Task: estimate the r²SCAN+rVV10 result for CaF$_8$Hg$_6$ (space group R$\bar{3}$m, rhombohedral).
Answer: mean atomic volume 19 Å³/atom

In experiments on PbS (Fm-3m), the volume is 25.86 Å³/atom (120 K, diffraction).
Q: What does DFT (PBE) give for rock salt PbS?
A: The mean atomic volume is 27 Å³/atom.

Task: estimate the HSE06 hybrid DFT result for Ba$_3$Br$_2$Cd$_2$O$_4$ (space group I4/mmm, tetragonal).
Answer: mean atomic volume 22 Å³/atom

As measured, IrMg3 (P63/mmc) has a volume of 18.43 Å³/atom (diffraction).
Q: What does r2SCAN meta-GGA give for IrMg$_3$ (space group P6$_3$/mmc, hexagonal)?
A: The mean atomic volume is 18 Å³/atom.

Measurements on Cl3CsHg (Pm-3m) find a volume of 32.20 Å³/atom (diffraction).
Q: What does r²SCAN+rVV10 give for cubic perovskite Cl$_3$CsHg?
A: The mean atomic volume is 29 Å³/atom.

Task: estimate the PET-OMAD-S (machine-learned potential) result for AgAl3 (space group I4/mmm).
Answer: mean atomic volume 16 Å³/atom

In experiments on B2Zr (P6/mmm), the volume is 10.18 Å³/atom (diffraction).
Task: estimate the DFT (PBE) result for AlB2-type B$_2$Zr (space group P6/mmm, hexagonal).
Answer: mean atomic volume 10 Å³/atom

Experimentally, unstrained TeZn (P63mc) has a volume of 27.59 Å³/atom (diffraction).
Task: estimate the DFT-LDA result for wurtzite TeZn (space group P6$_3$mc, hexagonal) (uniaxial strain ∥ [0001]: +0.8%).
Answer: mean atomic volume 27 Å³/atom

Task: estimate the DFT (PBEsol) result for Ta2RhCu (space group I4/mmm).
Answer: mean atomic volume 15 Å³/atom

Task: estimate the MACE-MPA-0 (machine-learned potential) result for N$_3$TiW$_2$ (space group P$\bar{6}$m2, hexagonal).
Answer: mean atomic volume 10 Å³/atom

Experiment gives Ca2SnO4 (Pbam) a volume of 13.02 Å³/atom (diffraction).
Q: What does DFT (PBEsol) give for Ca2SnO4 (space group Pbam)?
A: The mean atomic volume is 13 Å³/atom.

Q: What does r2SCAN meta-GGA give for Ge$_2$InKO$_6$ (space group C2/c, monoclinic)?
A: The mean atomic volume is 13 Å³/atom.